Simulation summary

Q: What does HSE06 give for LiCoCrO4 (Imma)?
A: The calculated minimum vertical gap between the valence and conduction bands is 2.09 eV, the density ρ is 4.65 g/cc and the decomposition energy (negative if stable) is 70 meV per atom.

Q: What does HSE06 give for Sr2CoO2Br2 (I4/mmm)?
A: The calculated minimum vertical gap between the valence and conduction bands is 4.21 eV.

Q: What does HSE06 give for C24H12B2N4S4 (P-1)?
A: The calculated minimum vertical gap between the valence and conduction bands is 1.22 eV and the bandgap calculated with spin–orbit coupling (SOC) is 1.21 eV.

Task: estimate the HSE06 result for NaP7 (I4_1/acd).
Answer: calculated minimum vertical gap between the valence and conduction bands 2.48 eV and bandgap calculated with spin–orbit coupling (SOC) 2.48 eV

Q: What does HSE06 give for ZrO2 (Pca21)?
A: The calculated minimum vertical gap between the valence and conduction bands is 5.63 eV and the bandgap calculated with spin–orbit coupling (SOC) is 5.48 eV.
Measurements on ZrO2 (monoclinic, P21/c) find a smallest direct gap of 5.3 eV (electron energy loss spectroscopy). Measurements on ZrO2 (phase not stated) find a band gap of 5.8 eV (indirect).

Q: What does HSE06 give for Ca2MgFeSi4O12 (C2)?
A: The calculated minimum vertical gap between the valence and conduction bands is 3.85 eV.

Task: estimate the HSE06 result for BaCuIrO5 (P-1).
Answer: calculated minimum vertical gap between the valence and conduction bands 1.29 eV

Task: estimate the HSE06 result for CuMnGaS3 (Cm).
Answer: calculated minimum vertical gap between the valence and conduction bands 2.06 eV

Task: estimate the HSE06 result for C17H12ClNO5 (P-1).
Answer: calculated minimum vertical gap between the valence and conduction bands 3.74 eV and bandgap calculated with spin–orbit coupling (SOC) 3.68 eV

Task: estimate the vdW-DF-cx result for Tl2Sb2SeS3 (P-1).
Answer: calculated minimum vertical gap between the valence and conduction bands 0.57 eV

Q: What does HSE06 give for SrGeN2 (Pbca)?
A: The calculated minimum vertical gap between the valence and conduction bands is 3.87 eV and the bandgap calculated with spin–orbit coupling (SOC) is 3.87 eV.

Q: What does HSE06 give for Tl2MnCl2F2 (I4/mmm)?
A: The calculated minimum vertical gap between the valence and conduction bands is 4.14 eV and the bandgap calculated with spin–orbit coupling (SOC) is 3.87 eV.

Task: estimate the HSE06 result for ScMo2O6 (P21).
Answer: calculated minimum vertical gap between the valence and conduction bands 1.28 eV

Q: What does HSE06 give for InGaSeS (R3m)?
A: The calculated minimum vertical gap between the valence and conduction bands is 1.69 eV.

Q: What does r²SCAN+U give for Bi10Fe8O27 (Cm)?
A: The calculated minimum vertical gap between the valence and conduction bands is 2.49 eV.

Task: estimate the HSE06 result for Sr2PaNpO8 (P2/m).
Answer: calculated minimum vertical gap between the valence and conduction bands 2.57 eV, bandgap calculated with spin–orbit coupling (SOC) 2.35 eV and calculated Eg^dir (with SOC) 2.36 eV

Q: What does HSE06 give for Na3In3SnS8 (R-3m)?
A: The calculated minimum vertical gap between the valence and conduction bands is 2.62 eV, the bandgap calculated with spin–orbit coupling (SOC) is 2.48 eV and the calculated Eg^dir (with SOC) is 2.60 eV.

Q: What does HSE06 give for MgScZrN3 (Imm2)?
A: The calculated minimum vertical gap between the valence and conduction bands is 2.11 eV and the bandgap calculated with spin–orbit coupling (SOC) is 1.41 eV.

Task: estimate the HSE06 result for Ba2ZnAs2 (Ibam).
Answer: calculated minimum vertical gap between the valence and conduction bands 1.33 eV and bandgap calculated with spin–orbit coupling (SOC) 1.11 eV

Q: What does r²SCAN+U give for BiMg2Fe3O9 (P6_322)?
A: The calculated minimum vertical gap between the valence and conduction bands is 1.58 eV.

Q: What does HSE06 give for Rb3AgO (Pm-3m)?
A: The calculated minimum vertical gap between the valence and conduction bands is 1.07 eV.

Task: estimate the HSE06 result for AgRhF7 (Pnma).
Answer: calculated minimum vertical gap between the valence and conduction bands 1.95 eV

Q: What does r²SCAN+rVV10 give for C18H14N4OS (P2_1)?
A: The calculated minimum vertical gap between the valence and conduction bands is 2.68 eV.

Q: What does HSE06 give for LiH2AsO4 (C2)?
A: The calculated minimum vertical gap between the valence and conduction bands is 6.45 eV.

Q: What does r²SCAN+rVV10 give for C34H24N6O10Zn2 (P-1)?
A: The calculated minimum vertical gap between the valence and conduction bands is 2.78 eV.

Q: What does HSE06 give for CeCmBr6 (Amm2)?
A: The calculated minimum vertical gap between the valence and conduction bands is 4.03 eV.

Q: What does HSE06 give for CsAgZnSe2 (Cmme)?
A: The calculated minimum vertical gap between the valence and conduction bands is 2.88 eV and the bandgap calculated with spin–orbit coupling (SOC) is 2.81 eV.

Task: estimate the GW (G0W0 from r²SCAN) result for Ba2Ta2O7 (Cmcm).
Answer: calculated minimum vertical gap between the valence and conduction bands 4.98 eV, QP weight at the VBM 0.76, quasiparticle renormalization factor Z at the CBM 0.81, bandgap calculated with spin–orbit coupling (SOC) 4.87 eV and calculated Eg^dir (with SOC) 4.90 eV

Q: What does HSE06 give for Cu2CdGeTeSe3 (Cm)?
A: The calculated minimum vertical gap between the valence and conduction bands is 0.79 eV.

Task: estimate the HSE06 result for CdP2 (I4122).
Answer: calculated minimum vertical gap between the valence and conduction bands 2.16 eV and bandgap calculated with spin–orbit coupling (SOC) 1.36 eV
Experiment gives CdP2 (P43212) a band gap of 2.06 eV (single crystal, 300 K) and a band gap of 2.02 eV (single crystal, 293 K).

Task: estimate the HSE06 result for Tl2InCl3 (Cmcm).
Answer: calculated minimum vertical gap between the valence and conduction bands 2.96 eV, bandgap calculated with spin–orbit coupling (SOC) 2.76 eV and calculated Eg^dir (with SOC) 2.76 eV

Q: What does HSE06 give for CsAlSi3O8 (P-1)?
A: The calculated minimum vertical gap between the valence and conduction bands is 6.93 eV and the bandgap calculated with spin–orbit coupling (SOC) is 6.86 eV.